Computed values

HSE06 run on Rb2HCl (R-3m, rhombohedral) finished: theoretical E_g = 4.52 eV
HSE06 run on AlYGeO5 (C2/c, monoclinic) finished: theoretical E_g = 5.29 eV
GW (G₀W₀@r2SCAN) run on Ca3GeO (Pnma) finished: theoretical E_g = 0.97 eV; vs lab value: Ca3GeO (Imma): band gap = 0.8 eV (powder, diffuse reflectance)
r2SCAN run on BaAuPuS3 (Cmcm) finished: theoretical E_g = 0.48 eV
HSE06 run on Ti2PaBa3O9 (P-3m1, trigonal) finished: theoretical E_g = 0.34 eV
r2SCAN0 run on aluminium bromide (P2_1/c, monoclinic) finished: theoretical E_g = 6.47 eV
HSE06 run on 2H delafossite copper(I) chromite, 90° spin-spiral state finished: theoretical E_g = 3.18 eV; vs lab value: CuCrO2 (R-3m): band gap = 3.2 eV
HSE06 run on (001)-oriented β-SnLi surface, 4.3 Å thin film finished: theoretical E_g = 0.00 eV; vs lab value: bulk SnLi (phase not stated): band gap = 0 eV (metallic, no gap)
HSE06 run on La2Y2O7 (C2/m, monoclinic) finished: theoretical E_g = 5.27 eV
PBEsol run on aluminum(II) oxide (Imm2, orthorhombic), fixed GaO cell finished: theoretical E_g = 2.30 eV
HSE06 run on C14H19NO (Pc, monoclinic) finished: theoretical E_g = 5.15 eV
r2SCAN run on CoBaTe3 (P4mm, tetragonal) finished: theoretical E_g = 0.00 eV
r2SCAN run on Pd3MnTi8 (P4/mmm, tetragonal) finished: theoretical E_g = 0.00 eV
HSE06 run on Al3Ca3N5 (P-1, triclinic) finished: theoretical E_g = 3.81 eV
r2SCAN+U run on CoNi4Li5O10 (C2/m, monoclinic) finished: theoretical E_g = 0.00 eV
HSE06 run on Sc2TlK3S6 (C2/m, monoclinic) finished: theoretical E_g = 2.06 eV